At the HSE06 level, a silver-for-aluminum substitution in glassy Zr0.1818Al0.1818O0.6364 (remark: this method missed its lab check; a learned potential made the glass; only 3 of 6 sites gave a value) shows a site-to-site standard deviation of the vertical transition level (0 → +1) relative to the valence band maximum of 0.23 eV.

At the r2SCAN level, MgMoZr2 in P4/mmm, no. 123 (uniaxial [001] strain of +0.75%) shows a density of states N(E) averaged over approximately E_F ± 0.2 eV of 0.906 states/eV per atom, a ⟨v_F⟩ of 3.290 10⁵ m/s, an energy difference ΔE with respect to the unstrained lattice of 0.194 meV/atom and a uniaxial normal stress (compression negative) of 0.370 GPa.

At the r2SCAN level, Au3Pt5 in Pmmm, no. 47 shows an unscreened Drude plasma energy of 5.97 eV, a lowest bare plasma energy over all polarisations of 5.28 eV, a negative of the ratio of the real to the imaginary part of the permittivity at 633 nm of 0.85, a solar-weighted absorptance of an optically thick sample of 26 %, a daylight transmission at 10 nm thickness of 24 % and a hyperbolic bandwidth of 0.00 eV.

According to PBEsol, CoCN2 in P63/mmc has a formation energy from the elements of 0.2 eV/atom.

At the r2SCAN level, Ca2InTaO6 in P21/c (remark: without LO-TO splitting) shows a maximum zone-center phonon frequency (no LO-TO splitting) of 795 cm⁻¹.

According to r2SCAN+rVV10 with HSE06 band edges, S vacancy in Cu2CdSnTe3S in Cm (in the growth that favours it most) (remark: further charges may be stable) has a formation energy for E_F in the middle of the band gap of 1.39 eV.

According to r2SCAN+rVV10, AcCa2KTe4 in P2/m, no. 10 has a calculated E_g (direct) of 1.33 eV and a calculated SOC-corrected band gap of 1.12 eV.

At the r2SCAN level, CuNaS in P63/mmc, no. 194 shows a frequency of the lowest Γ-point optical mode (negative values denote imaginary frequencies) of 64.73 cm⁻¹.

At the MACE-MPA-0 (machine-learned potential) level, Sr3Ga3Ge2TaO14 in P321 (+3% biaxial strain in the (0001) plane) shows an energy difference ΔE with respect to the unstrained lattice of 10.62 meV/atom and a mean biaxial stress (tension positive) of 3.880 GPa.

According to r2SCAN, AgMgNi4 in F-43m, no. 216 has a formation energy from the elements of 0.0 eV/atom.

At the HSE06 level, BiKO2 in C2/c, no. 15 shows a calculated E_g (direct) of 2.62 eV.

At the r2SCAN+rVV10 level, GaSnBrCl4 in C2/m shows a per-atom electron population of the occupied Br(4p) states of 5.3, a centre of gravity of the occupied Br 4p states with respect to the top of the valence band of -1.75 eV, a per-atom electron population of the occupied Cl(3p) states of 5.4 and a centre of gravity of the occupied Cl 3p states with respect to the top of the valence band of -2.57 eV.

According to r2SCAN, BRu6Ta2 in Fm-3m, no. 225 has an imaginary dielectric function ε_2 (interband only) at 3 eV of 32 and an imaginary dielectric function ε_2 (interband only) at 5 eV of 14.

At the HSE06 level, Ag2Br7Cs2Tl in I4/mmm, no. 139 shows a calculated SOC-corrected band gap of 0.00 eV.

According to PBEsol, CoIr9Ru2 in P4/mmm, no. 123 (under biaxial strain of +1.2% in the (001) plane) has a density of states N(E) averaged over approximately E_F ± 0.4 eV of 1.028 states/eV per atom, a spin polarization around the Fermi energy of -0.36 %, an energy difference ΔE with respect to the unstrained lattice of 7.644 meV/atom and a mean biaxial stress (tension positive) of 7.532 GPa.

According to r2SCAN+rVV10, CeK2MgSe4 in P2/m, no. 10 has a V_zz at the Ce nucleus of -6.02 ×10²¹ V/m², an electric field gradient asymmetry η at the cerium nucleus of 0.99, a V_zz at the Mg nucleus of -0.28 ×10²¹ V/m², an electric field gradient asymmetry η at the magnesium nucleus of 0.54, a size of the Mg NMR quadrupolar coupling C_Q of 1.34 MHz and a highest pure quadrupole resonance frequency of magnesium of 0.383 MHz.

At the r2SCAN level, Hf2MgPd3 in P-3m1, no. 164 shows an imaginary dielectric function ε_2 (interband only) at 3 eV of 7.5 and an imaginary dielectric function ε_2 (interband only) at 5 eV of 10.

According to mBEEF, Al4Pt2W in R-3m, no. 166 has a density of states N(E) averaged over approximately E_F ± 0.4 eV of 0.592 states/eV per atom.

According to r2SCAN, Ge3P4 in P-43m, no. 215 has a modulus of elasticity in shear of 48.4 GPa, a Young's modulus E of 116 GPa, a Poisson ratio of 0.20, a theoretical density of 3.98 g/cm^3, a bulk modulus of 63.9 GPa and an A^U of 0.27.

According to HSE06, perite BiClO2Pb has a calculated band gap of 3.1 eV. As measured, BiClO2Pb (Cmcm) has an optical gap of 2.45 eV (at an unstated temperature, by diffuse reflectance, on a powder).

At the r2SCAN level, AuBaGe3 in I4mm, no. 107 shows an unscreened Drude plasma energy of 4.89 eV, a lowest bare plasma energy over all polarisations of 2.42 eV, a lowest plasmon energy ħω_pl of 11.97 eV, a negative of the ratio of the real to the imaginary part of the permittivity at 633 nm of 0.06, a solar-weighted absorptance of an optically thick sample of 41 % and a daylight transmission at 10 nm thickness of 23 %.

According to r2SCAN+rVV10, Rb2Na2TeS in P4mm has an electron effective mass m* of 0.28 m0.

According to r2SCAN, Cd3F2H6O6Pt in C2/m, no. 12 has an electronic contribution to the dielectric constant from r2SCAN of 2.79.

At the r2SCAN+rVV10 level, Li2Po in Fm-3m shows an energy spacing of the two uppermost valence bands of 0.00 eV.